compound, symmetry, case, theory, result, measured
strontium yttrium tantalate (Sr₂YTaO₆), I4/m, -, DFT (PBEsol), lowest ω_opt(Γ) (< 0 if imaginary) -96.88 1/cm, -
RuRhAl2, P4/mmm, 1 + 1 superlattice, DFT (PBEsol), formation enthalpy -0.89 eV/atom, -
Li3MgMn2N3, Imm2, -, r²SCAN+rVV10, density 3.55 g cm⁻³; energy relative to competing phases 85 meV per atom; crystal binding energy relative to isolated atoms 3.72 eV/atom, -
cesium strontium iodide (CsSrI₃), Cmcm, -, r²SCAN+rVV10, pressure dependence of the mean index of refraction d⟨n⟩/dP 43.82 10⁻³ per GPa; highest photoelastic stress coefficient 15.2 per TPa; maximum acousto-optical figure of merit n⁶p²/(ρv³) for longitudinal sound waves 60.98 10⁻¹⁵ s³/kg; maximum n⁷p²/(ρv) for Brillouin scattering 420.8 10⁻⁹ m² s/kg, -
rubidium lithium beryllium fluoride RbLiBeF₄, P31c, -, r2SCAN meta-GGA, density 2.93 g cm⁻³; energy relative to competing phases -5 meV per atom; crystal binding energy relative to isolated atoms 4.71 eV/atom, -
HfZrO₂Se₂, R3, -, HSE06 hybrid DFT, calculated band gap 3.08 eV, -
ZnBe2N2, R-3m, -, r2SCAN meta-GGA, cell volume per atom 8.9 Å³/atom, -
IrSbS, Pmn2₁, element: Sb, "a learned potential, harmonic, on a structure that the potential relaxed and DFT didn't", "lowest zone-center optical phonon frequency (MLIP, imaginary shown as negative) 99 1/cm; ω_max(Γ) (MLIP, no LO-TO splitting) 361 1/cm; lowest vibrational wavenumber among modes that double the unit cell (machine-learned force field, negative when imaginary) 67 1/cm; most negative phonon frequency (MLIP, 0 if no imaginary modes) 0 1/cm; maximum phonon frequency (machine-learning potential) 362 1/cm; average phonon frequency from a machine-learning interatomic potential 218 1/cm", -
rock-salt lanthanum monosulphide, Fm3̄m, 2 GPa, r2SCAN meta-GGA, electron-phonon resistivity at 300 K 16.5 μΩ-cm, "LaS (cubic, Fm-3m) at ambient pressure: resistivity 25 μΩ cm"
TlSbO₃, I4₁32, -, r²SCAN+rVV10, density 8.19 g cm⁻³; energy relative to competing phases 120 meV per atom; crystal binding energy relative to isolated atoms 4.05 eV/atom, -
lanthanum aluminum germanide LaAl₃Ge, P4/mmm, (103) face, DFT (PBE), electron work function 3.81 eV, -
KIrCl₂F₄, C2/c, -, r2SCAN meta-GGA, cell volume per atom 19.6 Å³/atom, -
sodium copper fluoride NaCu₂F₆, P4₁, -, a test of r²SCAN's magnetic order (no splitting calculated), average altermagnetic splitting ⟨ΔE⟩ from HSE06 0.000 eV, -
ZnAlPSe, Pmc2₁, -, r2SCAN meta-GGA, cell volume per atom 21.9 Å³/atom, -
potassium sodium iodide K₃NaI₄, Pm3̄m, -, DFT (PBEsol), density 3.324 g cm⁻³; ⟨dNN⟩ 3.433 Å; unit-cell parameter a 6.866 Å; mean bond length at the Na site for 6-fold coordination 3.433 Å; mean bond length at the K site for 6-fold coordination 3.433 Å, -
beta-triberyllium dinitride, -, -, HSE06 hybrid DFT, calculated direct band gap 6.19 eV; density 2.72 g cm⁻³; energy relative to competing phases 33 meV per atom, "density 2.696 g/cm³ (β, pycnometric); Be3N2 (Ia-3): band gap 3.8 eV (film, ellipsometry)"
niobia (Nb₂O₅), Pmm2, -, PBE0@PBE, calculated Eg (direct) 4.668 eV, "Nb2O5 (orthorhombic, Pbam): band gap 3.5 eV"
FePS, P2₁/c, -, r2SCAN meta-GGA, cell volume per atom 13.2 Å³/atom, -
silver niobium chloride AgNbCl₆, C2, -, r²SCAN+rVV10, density 3.34 g cm⁻³; crystal binding energy relative to isolated atoms 3.56 eV/atom, -
tantalum niobium carbide TaNb₃C₄, C2/m, -, DFT (PBE), cell volume per atom 11.2 Å³/atom, -
intermetallic W₅Nb₃, R32, -, AM05, cell volume per atom 16.5 Å³/atom, -
LaNiAc2O6, P2/m, -, r2SCAN meta-GGA, density 7.83 g cm⁻³; energy relative to competing phases 88 meV per atom; crystal binding energy relative to isolated atoms 6.24 eV/atom, -
intermetallic ScPd₅Be₂, I4/mmm, -, isotropic Eliashberg theory in PBEsol, superconducting transition temperature from isotropic Eliashberg theory 0.0 K, -
intermetallic CePtIn₄, Cmcm, -, r2SCAN meta-GGA, cell volume per atom 23.8 Å³/atom, -
cesium silver tantalum sulfide Cs₂AgTaS₄, Fddd, -, r²SCAN+rVV10, bulk modulus B0 19 GPa, -
alpha-chromium oxide hydroxide, R3m, -, spin-polarised G0W0@HSE06, HSE06+G0W0 offset of the lowest empty d level above the conduction band minimum 0.00 eV, -
NbSeCl, P6₃mc, -, HSE06 hybrid DFT, calculated band gap 1.51 eV, -
lanthanum thorium manganese oxide La₂ThMnO, P4/mmm, -, r2SCAN meta-GGA, largest atom-resolved magnetic moment 4.46 Bohr magnetons; magnetic polarization J 0.00 T; absolute spin polarisation at the Fermi level 0.0 %; energy of the lowest non-ferromagnetic order relative to the ferromagnetic state -13 meV per magnetic atom, -
BaPt5, P6/mmm, -, r2SCAN meta-GGA, density 15.90 g cm⁻³; crystal binding energy relative to isolated atoms 5.64 eV/atom; DOS(EF) 0.50 per eV per atom, "density 16.21 g/cm³ (CaCu5 type, X-ray density, X-ray powder diffraction)"
intermetallic Ca₂PtAu, Amm2, -, r2SCAN meta-GGA, density 8.20 g cm⁻³; crystal binding energy relative to isolated atoms 4.24 eV/atom; DOS(EF) 0.34 per eV per atom, -
palladium gallium silicide Pd₃Ga₅Si, Imm2, -, r2SCAN meta-GGA, magnetic moment 0.00 μB/atom, -
Li2Mg2HgCd5, P4mm, -, r2SCAN meta-GGA, density 6.95 g cm⁻³; crystal binding energy relative to isolated atoms 1.41 eV/atom; DOS(EF) 0.299 per eV per atom, -